- orthorhombic Al1 Cs1 Hg2 Se4 in I222: r2SCAN+rVV10 Cs 5p orbital occupancy per atom 6.0, cesium 5p band centre (filled states only, valence band top at zero) -7.16 eV, Hg 5d orbital occupancy per atom 9.9, mercury 5d band centre (filled states only, valence band top at zero) -6.39 eV, Al 3p orbital occupancy per atom 1.7, Se 4p orbital occupancy per atom 4.8
- β-Lu2Si2O7, +1.12% [001]/[010] shear strain: HSE06 calculated minimum direct band gap 6.506 eV, harmonic mean of the directional hole effective masses 2.535 m_0, strain energy 0.396 meV atom⁻¹, shear stress component 0.899 GPa; vs lab value: unstrained Lu2Si2O7 (C2/m): optical gap = 7.15 eV (10 K, exciton peak in synchrotron VUV luminescence excitation)
- tetragonal Ir1 Mo1 in P4/mmm: PBEsol resistivity–mean free path product in the basal plane 6.795 10⁻¹⁶ Ω m², ρλ along the c-axis 8.609 10⁻¹⁶ Ω m²
- Sb2S3 in P21/c, sheet, 2 layers: HSE06+D3 cleaving energy 0.25 J m⁻²
- Pt2In3 in P-3m1: PBEsol+SOC phonon cutoff energy 24 meV
- monoclinic Br8 Li1 Na1 Pu2 in P2/m: r2SCAN+rVV10 net magnetic moment μ 0.00 μB/atom
- tetragonal ordered Sn0.5Ge0.5Se2 in P-42c: PBEsol c13 24.37 GPa, c33 35.37 GPa, c44 18.94 GPa, Voigt-Reuss-Hill Poisson ratio ν_VRH 0.317, longitudinal wave speed cL in a polycrystal 2.598 km s⁻¹, speed of sound (shear waves, polycrystal) 1.344 km s⁻¹
- cubic Ba2 Fe1 O6 Sn1 in Fm-3m: r2SCAN+U saturation magnetisation μ_0M_s 0.35 T, spin polarization at EF 99 %
- rhombohedral La3 Se8 Y5 in R-3m: r2SCAN+rVV10 interband imaginary permittivity ε″ at 3 eV 1.3, interband imaginary permittivity ε″ at 5 eV 6.2
- cubic H2 Ni1 in Fm-3m: r2SCAN formation energy per atom 0.06 eV/atom
- MgZn2Te3 in Cc, Zn on Te's site, site 4a at 0.37 0.24 0.63: r2SCAN+rVV10 with HSE06 band edges zero-phonon line (ZPL) for hole capture at q = -1 1.62 eV, Franck–Condon relaxation energy on hole trapping by the -1 charge state 0.33 eV, average phonon energy for hole capture in charge state -1 18 meV, lower limit of the Huang-Rhys parameter for hole capture at q = -1 18.6, ΔEb (classical, nonradiative hole capture, q = -1) 1.27 eV, peak emission energy Eem for hole capture at charge -1 (if radiative) 1.29 eV
- tetragonal Bi1 Cl1 O1 in P4/ncc, scheme: MBD-FI, parts: layers: HSE06+MBD-FI (on r2SCAN+rVV10's structures) exfoliation energy at the HSE06+MBD-FI level 6.0 meV Å⁻²